{"compound": "C38H28N2O8", "space_group": "P-1", "method": "HSE06", "computed least direct gap [eV]": 3.49, "computed band gap with spin-orbit coupling [eV]": 3.49}
{"compound": "copper(II) arsenate", "space_group": "P-1", "method": "r²SCAN", "computed least direct gap [eV]": 1.49}
{"compound": "RbK2CrO4", "space_group": "Fmm2", "method": "HSE06", "computed least direct gap [eV]": 2.63}
{"compound": "Bi2Sn3Te6", "space_group": "R-3m", "method": "HSE06", "computed least direct gap [eV]": 0.56, "computed band gap with spin-orbit coupling [eV]": 0.00}
{"compound": "selenium", "space_group": "C2/m", "measured": "Se (P3221): smallest direct gap 1.95 eV (at an unstated temperature)", "method": "r2SCAN+rVV10", "computed least direct gap [eV]": 0.79}
{"compound": "CuGeAsTe", "space_group": "Pca21", "method": "HSE06", "computed least direct gap [eV]": 0.37}
{"compound": "AgCrF4", "space_group": "Cmmm", "method": "HSE06", "computed least direct gap [eV]": 3.86}
{"compound": "Mg3SbN", "space_group": "Pm-3m", "measured": "Mg3SbN (Pm-3m): smallest direct gap 1.3 eV (film, 295 K, optical absorption onset)", "method": "HSE06", "computed least direct gap [eV]": 1.56, "computed band gap with spin-orbit coupling [eV]": 1.25, "computed least direct gap with spin-orbit coupling [eV]": 1.40}